{"formula": "NaHO", "sg": "Cmc21", "experiment": "NaHO (P21/m): volume = 10.98 Å³/atom (diffraction)", "xc": "DFT (PBEsol)", "mean atomic volume [Å³ per atom]": 9.7}
{"formula": "Fr₂InI₆O₁₈", "sg": "R3̄, No. 148", "xc": "DFT (r2SCAN)", "mean atomic volume [Å³ per atom]": 18.2}
{"formula": "PtMoW₂", "sg": "R3̄m, No. 166", "xc": "DFT (r2SCAN)", "mean atomic volume [Å³ per atom]": 15.8}
{"formula": "Ni₅Pt₂Co", "sg": "I4/mmm, No. 139", "case": "+1.5% [001] uniaxial strain", "xc": "PET-OMat-S (machine-learned potential)", "mean atomic volume [Å³ per atom]": 12.2}
{"formula": "Au₂RbPSe₄", "sg": "I222, No. 23", "xc": "hybrid DFT (HSE06)", "mean atomic volume [Å³ per atom]": 30.9}
{"formula": "SrGeF₆", "sg": "Fm3̄m, No. 225", "case": "(111) in-plane biaxial strain of -2.4%", "xc": "DFT (PBEsol)", "mean atomic volume [Å³ per atom]": 18.3}
{"formula": "LuPt", "sg": "Pnma", "xc": "DFT (r2SCAN)", "mean atomic volume [Å³ per atom]": 20.8}
{"formula": "C₁₆H₁₄BrNO₂S₂", "sg": "P1̄, No. 2", "xc": "r²SCAN+rVV10", "mean atomic volume [Å³ per atom]": 11.1}
{"formula": "RuScK₂O₆", "sg": "Amm2, No. 38", "xc": "DFT (r2SCAN)", "mean atomic volume [Å³ per atom]": 15.5}
{"formula": "BaCaSiO3(CN2)", "sg": "Cc", "xc": "DFT (r2SCAN)", "mean atomic volume [Å³ per atom]": 15.8}
{"formula": "Ga₂Ru₃La₅", "sg": "I2₁3, No. 199", "xc": "DFT (r2SCAN)", "mean atomic volume [Å³ per atom]": 24.3}
{"formula": "BiSbTe₃", "sg": "R3m, No. 160", "xc": "HSE06+D3", "mean atomic volume [Å³ per atom]": 31.4}
{"formula": "CaAg2O4", "sg": "I41/a", "xc": "DFT (r2SCAN)", "mean atomic volume [Å³ per atom]": 12.7}
{"formula": "MnOsSi2", "sg": "P21", "xc": "DFT (PBEsol)", "mean atomic volume [Å³ per atom]": 12.2}
{"formula": "PtIr₆Co", "sg": "C2/m, No. 12", "xc": "DFT (r2SCAN)", "mean atomic volume [Å³ per atom]": 14.0}
{"formula": "CdCu₂PbSeS₃", "sg": "Cm, No. 8", "xc": "DFT (r2SCAN)", "mean atomic volume [Å³ per atom]": 22.9}